Calculated properties

r²SCAN run on YbPt intermetallic [Cmcm, #63] finished: volume per atom = 21.8 Å3/atom [lab value: YbPt (Pnma): volume = 20.63 Å³/atom (diffraction)]
PET-MAD-S 1.6 (machine-learned potential) run on nickel boride NiB [Cmcm, #63], biaxially strained by +3% in the (001) plane finished: lowest zone-centre optic mode frequency (negative when imaginary) = 170.4 cm-1
SevenNet-0+D3(BJ) (machine-learned potential) run on zirconium molybdenum oxide ZrMo2O8 [P-3m1, #164], two-dimensional crystal, 1-layer-thick film finished: cleavage energy Ecl = 0.46 J/m2
GGA-PBEsol run on TiAlRu2 intermetallic [P4/mmm, #123] finished: DOS within ~0.2 eV of EF = 0.627 states/eV per atom, mean carrier speed at the Fermi energy = 3.874 10⁵ m/s, isotropically averaged Drude plasma energy = 5.153 eV, Drude plasma frequency for light polarized in the basal plane = 5.372 eV, Drude plasma frequency for light polarized along c = 4.684 eV, direction-averaged ρλ = 9.733 10⁻¹⁶ Ω m²
r²SCAN run on TiTa2Ru3 [P4/mmm] finished: lattice parameter a = 3.067 Å, unit cell dimension c = 9.732 Å, density = 12.93 g/cm^3, mean nearest-neighbour distance = 2.694 Å
r2SCAN+rVV10 run on SrCuScTe3 [Cmcm] finished: shear modulus μ = 22 GPa, Young modulus = 57 GPa
r²SCAN run on beryllium aluminum boride Be2AlB2 [R-3m, #166] finished: density = 2.46 g/cm^3, energy relative to the most stable decomposition products = 186 meV per atom, cohesive energy per atom = 4.61 eV atom⁻¹, electronic DOS g(EF) = 0.21 per eV per atom
rSCAN run on AgIn intermetallic [P-3m1, #164] (remark: doubtful) finished: DOS within ~0.2 eV of EF = 0.281 states/eV per atom, mean carrier speed at the Fermi energy = 11.02 10⁵ m/s
a learned potential, on a structure that the potential relaxed and DFT didn't run on La3ZrSb3Te2 [P63/mcm] finished: mean atomic volume of the structure optimised with a machine-learned potential and not with DFT = 28.31 Å3/atom, MLIP formation energy (MLIP-relaxed structure, no DFT relaxation) = -1.350 eV atom⁻¹, ML-potential decomposition energy (negative if stable, structure relaxed by the potential and not by DFT) = 90 meV per atom
r²SCAN run on high-pressure clinoenstatite (MgSiO3) [C2/c] finished: density = 3.30 g/cm^3, energy relative to the most stable decomposition products = 9 meV per atom, cohesive energy per atom = 6.04 eV atom⁻¹ [lab value: MgSiO3 (enstatite, Pbca): density = 3190 kg/m³]
r2SCAN with independent particles and HSE06's gap, at 589 nm run on Na4Sn4(C2O4)3F6 [P-1, #2] finished: refractive-index anisotropy Δn at 589 nm (when below the direct energy gap) = 0.362, refractive index n at 589 nm (below the direct band gap) = 1.83
r²SCAN run on GeVO4 [I41md, #109] finished: maximum local magnetic moment = 0.80 Bohr magnetons, μ0M = 0.00 T, energy of the lowest non-ferromagnetic order relative to the ferromagnetic state = -4 meV per magnetic atom
GGA-PBE run on Ti2Li intermetallic [I4/mmm, #139] finished: DOS within ~0.2 eV of EF = 0.773 states/eV per atom, mean carrier speed at the Fermi energy = 3.009 10⁵ m/s
r²SCAN run on MgZnNF [P4/mmm, #123] finished: theoretical bandgap energy = 0.99 eV
PBE0@PBE run on KNO3 [R3m, #160], (11-20) slab, 11.0 Å thick layer finished: theoretical bandgap energy = 5.99 eV
r²SCAN run on Mg2InSbO6 [R3, #146] finished: electron band mass = 0.34 m₀
r2SCAN+rVV10 run on cesium sodium beryllium oxide CsNaBe2O3 [Amm2, #38] finished: magnetic moment = 0.00 Bohr magnetons per atom
PBEsol with the coupling to phonons run on Th2SnPo [R3m] finished: electronic heat capacity coefficient γel = 4.85 mJ/(mol K²)
rev-vdW-DF2 run on SnSSe, two-dimensional crystal, parallel bilayer, Se-on-Sn stacking finished: interlayer binding energy of the bilayer = 0.240 J/m2
SCAN run on L10 AuCu finished: DOS within ~0.2 eV of EF = 0.262 states/eV per atom, mean carrier speed at the Fermi energy = 10.00 10⁵ m/s
LDA run on α-Ti [P63/mmc, #194], biaxially strained by -3.6% in the (0001) plane finished: lowest zone-centre optic mode frequency (negative when imaginary) = 91.68 cm-1
r2SCAN+rVV10 run on Li2FeCl4 [Cmmm] finished: theoretical direct band gap = 0.82 eV
r²SCAN run on HfZnAl2 [P3121] finished: magnetic moment = 0.00 Bohr magnetons per atom
r²SCAN run on magnesium rhodium hydride MgRhH [P4/mmm, #123] finished: resistivity ρ at 300 K = 5.2 μΩ cm